DFT results

formula, space group, theory, result, measured
SnV4Se8 (tin vanadium selenide), "F-43m, No. 216", r2SCAN, μ_0M_s 0.31 T, -
film of tetragonal Hf3Si2(100) on rhombohedral Ba2NF(10-14), -, r²SCAN+rVV10, shortest nearest-neighbour distance across the interface 1.99 angstrom; interface dipole Δ 2.30 eV, -
Ni3As2O8, P-1, PBEsol, mean atomic volume 11.6 Å³ per atom, Ni3As2O8 (Cmce): volume = 10.51 Å³/atom (diffraction)
Ca2InMoO6 (calcium indium molybdenum oxide), "P21/c, No. 14", r²SCAN+U, formation enthalpy -2.59 eV/atom, -